At the DFT-r2SCAN level, Cr3GeC2 (P63/mmc) shows a Fermi-level DOS projected onto Cr 3d orbitals (per eV per Cr atom) of 0.95, a Fermi-level DOS projected onto Ge 4s orbitals (per eV per Ge atom) of 0.036, a Fermi-level DOS projected onto Ge 4p orbitals (per eV per Ge atom) of 0.38 and a Fermi-level DOS projected onto C 2p orbitals (per eV per C atom) of 0.25.
At the r2SCAN with HSE06 band edges level, crystalline W3ScN4 on top of amorphous HfO2, with 7 interfacial O atoms per nm² (remark: a learned potential made the glass; doubtful) shows an E_F − E_v at the interface of 3.142 eV.
According to PBEsol0, HfSn2S4Se2 (Cm) (under biaxial strain of +1.2% in the (001) plane) has a computed band gap of 1.76 eV.
According to DFT-r2SCAN, YMgAu4Zn2 (R-3m) has a shortest Au–Zn bond length of 2.70 angstrom, a shortest Mg–Au bond length of 2.70 angstrom and a shortest Y–Au bond length of 3.00 angstrom.
At the DFT-HSE06 level, Pd2AuIn (Pmma) shows a computed band gap of 0.00 eV.
At the DFT-r2SCAN level, Nb2CuSn (P4/mmm) shows a volume of 17.1 Å3/atom.
At the r2SCAN+rVV10 level, rhombohedral perovskite lanthanum chromite shows a largest local spin magnetic moment μ_spin of 2.741 μB. Measurements on LaCrO3 (Pnma) find an ordered moment of 2.49 μB (powder, for Cr, neutron diffraction).
At the LMBJ level, AcScTeO6 (P312) shows a computed E_g (direct) of 5.149 eV.